Calculated properties

Compound  Symmetry  Case  expt.  Theory  Remark  Average volume per atom [Å³/atom]
La₄Zr₃ScBi₂Sb₂  #5  -  -  GGA-PBEsol  -  27.8
InAl₃P₄  #38  -2% biaxial strain in the (100) plane  -  GFN1-xTB (tight binding)  -  22.2
Sb₄Se₅S  #166  -  -  r2SCAN+rVV10  -  26.7
EuTiSbO₆  #149  -  -  r²SCAN  -  12.9
zinc-blende CdS  F-43m  -2% uniaxial strain along [110]  unstrained CdS (F-43m): volume = 24.81 Å³/atom (diffraction)  GGA-PBEsol  -  24.7
Zr₂Ti₂B₃  #12  -  -  r²SCAN  -  15.0
Cu3Ag4  I4/mmm  -  -  r²SCAN  -  14.8
Be2SSe  P-4m2  at 4.5 GPa  -  PET-OMat-S+D3(BJ) (machine-learned potential)  -  14.6
Sr₀.₅₁₁Pb₀.₄₈₉Se  #225  chemically disordered alloy  -  r2SCAN+rVV10  -  29.8
CrTa4NbB6  P2/m  -  -  MACE-MPA-0 (machine-learned potential)  -  11.6
Li8Pb3  R-3m  -  volume = 19.03 Å³/atom (diffraction)  r²SCAN  -  18.9
CsVO3  Pbcm  -  volume = 19.11 Å³/atom (diffraction)  revPBE  it relaxed far from the starting structure  26.7
V3GeN  Cmcm  -  -  GGA-PBEsol  -  11.5
Fe₂CuAl₃  #123  +1.5% uniaxial strain along [110]  -  PET-OMat-S (machine-learned potential)  -  12.3
Zr3PtCu2Al3  P-62m  -  -  GGA-PBEsol  -  16.6
RbC₂O₂  #12  -  -  r²SCAN  -  16.4